Simulation summary

melilite-type Sr2ZnGe2OS6, neutral sulfur-site vacancy, in the sulfur-rich limit, 4e position at fractional coordinates 0.37, 0.87, 0.73
functional: DFT-r2SCAN
unrelaxed formation energy: 2.32 eV
change of net moment: 0.0 μB

La2NiInO6 (P21/c)
functional: r2SCAN+U
field gradient Vzz (La): -12.1 ×10²¹ V/m²
field gradient's asymmetry (La): 0.31
quadrupole coupling size (La): 60.3 MHz
highest NQR line (La): 12.8 MHz
field gradient Vzz (Ni): -3.20 ×10²¹ V/m²
field gradient's asymmetry (Ni): 0.06

YWN3 (P21/m), nitrogen-site vacancy, Wyckoff position 2e at (0.56, 0.25, 0.66)
functional: r2SCAN with HSE06 band edges
remark: further charges may be stable
zero phonon line (hole capture at charge +2): 1.48 eV
relaxation energy (hole capture at charge +2): 0.81 eV
mean phonon energy (hole capture at charge +2): 48 meV
lower bound on the Huang Rhys factor (hole capture at charge +2): 16.7
classical barrier to nonradiative capture (hole capture at charge +2): 0.14 eV
emission peak if radiative (hole capture at charge +2): 0.68 eV

BaLaSn (I4/mmm)
functional: DFT-r2SCAN
calculated band gap with spin-orbit coupling: 0.00 eV

Cu3Au2Zn4 (C2/m)
functional: DFT-r2SCAN
states at the Fermi level per eV per atom of its element (Cu 3d): 0.088
states at the Fermi level per eV per atom of its element (Au 5d): 0.064
states at the Fermi level per eV per atom of its element (Zn 3d): 0.006

BaB2Se4 (Cccm), B vacancy
functional: DFT-HSE06
transition level above valence band (-1/-2): 1.84 eV
transition level below conduction band (-1/-2): 0.70 eV
transition level above valence band (-2/-3): 2.10 eV
transition level below conduction band (-2/-3): 0.44 eV

Ti2Ga2Al (Cmc21)
functional: DFT-r2SCAN
formation energy: -0.46 eV/atom

C20H20N10NiO2S4 (P-1)
functional: DFT-HSE06
calculated least direct gap: 3.05 eV
calculated band gap with spin-orbit coupling: 2.98 eV

Rb2CeNb2O7 (Cmcm)
functional: DFT-HSE06
calculated band gap: 0.00 eV

ZrRuZn11 (C2/m)
functional: DFT-r2SCAN
reflectance (450 nm): 52 %
reflectance (550 nm): 55 %
reflectance (633 nm): 57 %
reflectance (650 nm): 57 %

ordered Ba0.2Sr0.4Ca0.4F2 (I4/mmm)
functional: DFT-r2SCAN
electron density of states mass: 1.2 m_e
effective density of conduction states at 300 K: 3.3e+19 per cm³
distance to the next conduction band: 0.69 eV
hole mass: 13 m_e
hole density of states mass: 14 m_e
effective density of valence states at 300 K: 1.3e+21 per cm³

CdZnS2 (Pmc21), interstitial H
functional: r2SCAN with HSE06 band edges
transition level above valence band (+1/-1): 2.00 eV
transition level below conduction band (+1/-1): 0.62 eV

Ti3Mn2Au (P4/mmm)
functional: DFT-r2SCAN
log moment slope with log volume: 2.34
hydrostatic bulk modulus: 91.3 GPa

C14H10O2 (P-1)
functional: r2SCAN+rVV10
electrons per atom (filled shells, C 2p): 2.8
band centre from the valence band top (filled shells, C 2p): -4.87 eV
electrons per atom (filled shells, H 1s): 0.7
band centre from the valence band top (filled shells, H 1s): -5.50 eV
electrons per atom (filled shells, O 2p): 4.4
band centre from the valence band top (filled shells, O 2p): -4.12 eV

Zn2AlSb(OH)12 (P-3)
functional: r2SCAN+rVV10
formation energy: -1.44 eV/atom

TlCr2Te4 (C2/m)
functional: r2SCAN+rVV10
formation energy: -0.39 eV/atom

amorphous Hf0.51Si0.27Nb0.22Ox
functional: DFT-r2SCAN
remark: a learned potential made the glass
static dielectric constant: 14.179

Hf4AgN2 (Cmcm)
functional: DFT-r2SCAN
reflectance (450 nm): 47 %
reflectance (550 nm): 47 %
reflectance (633 nm): 49 %
reflectance (650 nm): 50 %

rhombohedral In2O3
functional: DFT-HSE06
volume: 12.7 Å³/atom
measured: volume = 12.61 Å³/atom (diffraction)

ZnGa2Te4 (I-42m)
functional: r2SCAN+rVV10
hole mass (in the ab plane): 0.37 m_e
hole mass (along c): 0.52 m_e

Li4SrIn8 (I4/mmm)
functional: DFT-r2SCAN
unscreened plasma energy of free electrons: 4.80 eV
least unscreened plasma energy over polarisations: 4.19 eV
lowest plasmon: 11.27 eV
plasmonic quality −ε1/ε2 at 633 nm: 0.66
sunlight absorbed by an opaque piece: 26 %
daylight through a 10 nm film: 18 %

Fr2(NO2)(NO3) (Ima2)
functional: DFT-r2SCAN
electron effective mass: 5.90 m_e

La4C5 (Pbam)
functional: DFT-r2SCAN
mean Bader basin volume (La): 23.6 Å³
mean Bader basin volume (C): 16.9 Å³

CuAu-ordered InAlAs2 (P-4m2), Mg on Al's site, in the growth that favours it most
functional: r2SCAN+rVV10 with HSE06 band edges
formation energy with Fermi level in mid gap: 0.22 eV

CaCuIn6 (P4/mmm)
functional: DFT-r2SCAN
electrons per atom (filled shells, Cu 3d): 9.7
band centre from the Fermi level (filled shells, Cu 3d): -3.58 eV
electrons per atom (filled shells, In 5s): 1.1
band centre from the Fermi level (filled shells, In 5s): -5.94 eV
electrons per atom (filled shells, In 5p): 2.2
band centre from the Fermi level (filled shells, In 5p): -3.35 eV

TiCuAuZn (F-43m)
functional: DFT-r2SCAN
remark: metallic, and in good metals electrons carry most of the heat
bulk over shear modulus: 5.29
longitudinal sound speed: 4.19 km/s
transverse sound speed: 1.63 km/s
mean sound speed: 1.85 km/s
Debye temperature: 225 K
minimum lattice thermal conductivity: 0.69 W/(m K)

Sr3EuRhO6 (R-3c), (11-20) surface, ending in 2 Sr over 2 O, from the bulk band edges
functional: DFT-r2SCAN
surface electron affinity: 2.54 eV

gamma′-Ni3Al (Pm-3m), +2% biaxial strain in the (001) plane, other dimensions held
functional: DFT-HSE06
calculated band gap: 0.00 eV
measured: unstrained Ni3Al (Cu3Au type, Pm-3m): band gap = 0 eV (a metal, no gap)

ordered SnSi1.5Ge0.5C2 (Imm2)
functional: DFT-PBEsol
remark: without LO-TO splitting
highest zone-center phonon: 748 cm-1

ordered Ta2.5Nb0.5Sb (P-4m2)
functional: DFT-r2SCAN
elastic constant (C11): 381 GPa
elastic constant (C12): 105 GPa
elastic constant (C13): 107 GPa
elastic constant (C33): 370 GPa
elastic constant (C44): 69.8 GPa
elastic constant (C66): 71.3 GPa

ordered BeHg0.5Zn0.5Te0.5Se1.5 (Cm), biaxially strained by +1.6% in the (001) plane
functional: DFT-PBEsol
calculated smallest direct gap: 0.485 eV

ScCuSnS3 (P21/m)
functional: DFT-PBEsol
lowest optical phonon at the zone centre (negative if imaginary): 34.10 cm⁻¹